formula	space group	system	experimental value	functional	remark	result
Th2Fe17H3	R-3m	-	-	r²SCAN	-	density 8.63 g/cm³
monoclinic C4H3AgN2O	P21/c	-	-	r²SCAN+rVV10	-	mean Bader basin volume (Ag) 20.7 Å³; mean Bader basin volume (C) 8.0 Å³; mean Bader basin volume (O) 15.0 Å³; mean Bader basin volume (N) 12.7 Å³; mean Bader basin volume (H) 4.8 Å³
HfNbMn2	I4/mmm	-	-	r²SCAN	metallic, and in good metals electrons carry most of the heat	bulk over shear modulus 1.67; longitudinal sound speed 4.75 km/s; transverse sound speed 2.74 km/s; mean sound speed 3.05 km/s; Debye temperature 353 K; minimum lattice thermal conductivity 0.86 W/(m K)
tetragonal MgInGaTe4	I-4	-	-	r²SCAN+rVV10 and r²SCAN	-	largest longitudinal e 0.13 C/m²; largest longitudinal d 2.7 pC/N; largest shear d 5.4 pC/N; size of hydrostatic d 0.0 pC/N; largest longitudinal g 29.3 mV m/N; largest thickness coupling k2 0.3 %
triclinic In5Ga2	P-1	-	-	r²SCAN	-	formation energy 0.05 eV/atom
monoclinic GaBi	P21/m	-	-	r²SCAN+rVV10	-	exfoliation energy 38.8 meV/Å²; exfoliation energy 104 meV/atom; layer states at Fermi level 0.43 per eV per atom; layer work function 4.10 eV; layer thickness between outermost nuclei 6.42 Å
monoclinic BaBe(PO4)F	Cc	temperature: 300 K	-	r²SCAN	-	frequency below which heat is carried (50%) 58 cm-1; frequency below which heat is carried (90%) 475 cm-1
rhombohedral BaSrCoWO6	R3m	-	-	r²SCAN+U shifted to the HSE06 gap	-	refractive index at long wavelengths 2.17; electronic permittivity 4.72; refractive index at 589 nm 2.25; Abbe number 20; onset of direct absorption at 1 per μm 3.65 eV; calculated onset above band gap 0.47 eV
monoclinic PtPd2Zn6	C2/m	(001) biaxial strain, ε∥ = -2.25%, ε⊥ = 0	-	r²SCAN+SOC	-	density of states within about 0.2 eV of the Fermi level 0.242 states/eV per atom
orthorhombic RbBiCr2O8	Pnna	-	-	r²SCAN	-	formation energy -1.86 eV/atom
Zr5Ti7O24	Pc	Zr vacancy, site 2a at 0.78 0.25 0.72	-	HSE06	-	transition level above valence band (+1/0) 1.07 eV; transition level below conduction band (+1/0) 3.77 eV; transition level above valence band (0/-2) 1.71 eV; transition level below conduction band (0/-2) 3.12 eV; transition level above valence band (-2/-4) 1.86 eV; transition level below conduction band (-2/-4) 2.98 eV
Sc2MnNi9	P4/mmm	-	-	r²SCAN	-	field gradient Vzz (Sc) 0.01 ×10²¹ V/m²; field gradient Vzz (Mn) -0.41 ×10²¹ V/m²; field gradient's asymmetry (Mn) 0.00; quadrupole coupling size (Mn) 3.31 MHz; highest NQR line (Mn) 0.992 MHz
La3AgSnS7	P63	-	-	r²SCAN	-	bulk over shear modulus 2.06; longitudinal sound speed 4.47 km/s; transverse sound speed 2.43 km/s; mean sound speed 2.71 km/s; Debye temperature 280 K; minimum lattice thermal conductivity 0.62 W/(m K)
β-GaSe	-	-	GaSe (P-6m2): bulk modulus = 28.6 GPa (the Reuss average, which is a lower bound, from measured elastic constants)	r²SCAN+D4	-	bulk modulus 30 GPa
C13H12N2O4S2	P-1	-	-	r²SCAN+rVV10	-	electrons per atom (filled shells, N 2p) 3.3; band centre from the valence band top (filled shells, N 2p) -4.41 eV; electrons per atom (filled shells, S 3p) 3.8; band centre from the valence band top (filled shells, S 3p) -3.43 eV
SnBrI3	P21	at 3 GPa	-	CAM-B3LYP	-	calculated band gap 4.50 eV